Calculated properties

Y2Bi2O7 (yttrium bismuth oxide) (space group P21) was studied in r2SCAN, where its average atomic basin volume of yttrium from Bader analysis equals 12.9 Å3, its average atomic basin volume of bismuth from Bader analysis equals 15.5 Å3 and its average atomic basin volume of oxygen from Bader analysis equals 14.5 Å3.

La2TcN3 (space group Immm) (no spin) was studied in r2SCAN, where its formation enthalpy equals -1.2 eV atom⁻¹.

Fm-3m BaSe(100) on P63/mmc TlInS2(0001) was studied in r2SCAN+rVV10, where its work of separation equals 0.247 J/m², its shortest interatomic distance across the interface equals 3.52 angstrom and its interface dipole barrier equals -0.216 eV.

Within r2SCAN+U+rVV10, CoMn2O6 (space group P-31m) is found to have a nearest-neighbour bond length d(Co–O) of 1.88 angstrom and a nearest-neighbour bond length d(Mn–O) of 1.90 angstrom.

Zr2N2Po (space group P63/mmc) was studied in r2SCAN (remark: without scattering by electrons; metallic, and in good metals electrons carry most of the heat; the lattice part leaves out scattering by electrons, so may be too high), where its a-axis lattice thermal conductivity at 300 K (r2SCAN, phonon BTE) equals 14.06 W m⁻¹ K⁻¹, its κ_L along b at 300 K (r2SCAN, phonon BTE) equals 14.06 W m⁻¹ K⁻¹, its lattice thermal conductivity κ_L in the c direction at 300 K from the phonon BTE with the r2SCAN functional equals 5.80 W m⁻¹ K⁻¹, its Tr(κ_L)/3 of the isotopically pure material at 300 K (BTE, r2SCAN functional) equals 11.48 W m⁻¹ K⁻¹ and its lattice contribution to the thermal conductivity at 300 K, maximized over direction (Boltzmann equation, r2SCAN functional) equals 14.06 W m⁻¹ K⁻¹.

diamond(110) with a FeGe overlayer was studied in r2SCAN with HSE06 band edges (remark: this method failed its lab check), where its E_c − E_F at the interface equals 3.97 eV and its E_F − E_v at the interface equals 1.33 eV.

Within r2SCAN+rVV10, a-Ge50Te23Se27 (at.%) (remark: a learned potential made the glass) is found to have a density ρ of 5.181 g/cm3, an E-modulus of 32.277 GPa, an average CN of 3.027, a mean nearest-neighbour bond distance of 2.595 angstrom and a formation energy per atom (E_form) of -0.031 eV atom⁻¹.

The (023) surface of karrooite (MgTi2O5) (space group Cmcm) (ending in O over O and O) was studied in r2SCAN, where its theoretical surface bandgap E_g equals 2.51 eV.

Experiment gives unstrained UCu2Si2 (I4/mmm) a band gap of 0 eV (a metal, no gap). Within PBEsol+SOC, UCu2Si2 (uranium copper silicide) (space group P4/nmm) ((100) plane strained biaxially by +3%) is found to have a theoretical band gap of 0.0 eV.

In the lab, Cr3Si (Pm-3n) shows a Debye temperature of 439 K (film, from parallel-resistor fit to resistivity curve, Bloch-Grüneisen resistivity fit). Within r2SCAN, A15 Cr3Si is found to have a highest lattice vibrational frequency of 417 1/cm, an average phonon frequency ⟨ω⟩ of 287 1/cm, a Debye characteristic temperature from the first moment of the phonon spectrum of 550 K, a maximum phonon gap width Δω_max of 34 1/cm, a vibrational energy at 0 K of 53.4 meV atom⁻¹ and a c_v at 298 K of 0.460 J g⁻¹ K⁻¹.

Ca6Ge2NF (space group Fm-3m) was studied in r2SCAN, where its hull distance equals 0.0 meV atom⁻¹, its atomisation energy per atom equals 3.94 eV atom⁻¹ and its density ρ equals 3.20 g/cm3.

Within r2SCAN, CaIr5P2 (calcium iridium phosphide) (space group Immm) is found to have an interband ε_2 at 0.5 eV of 53, an interband ε_2 at 0.75 eV of 23, an interband ε_2 at 1 eV of 20, an interband ε_2 at 1.25 eV of 28, an interband ε_2 at 1.5 eV of 24 and an interband ε_2 at 2 eV of 27.

GaCrSbO6 (space group P42nm) (T/K = 300) was studied in r2SCAN+U, where its frequency ω at which the normalized cumulative κ_L reaches 50% equals 92 1/cm and its frequency ω at which the normalized cumulative κ_L reaches 90% equals 211 1/cm.

The (001) surface of CaNb2O6 (calcium niobium oxide) (space group C2/m) (outermost layer half a layer of Ca, subsurface O) was studied in r2SCAN, where its mean tensile surface stress (τ_11 + τ_22)/2 equals -0.9 N/m.

Within HSE06, the Cu2GeS2Se(010) surface (space group Imm2) (11.2 Å thick) (remark: doubtful: it includes the strain energy of another functional's geometry) is found to have a specific surface energy of 0.3 J/m².

Within r2SCAN, Ti3TaGe2C2 (space group P3m1) is found to have a nearest-neighbour bond length d(Ti–C) of 2.12 angstrom, a nearest-neighbour bond length d(Ta–C) of 2.18 angstrom and a nearest-neighbour bond length d(Ti–Ge) of 2.71 angstrom.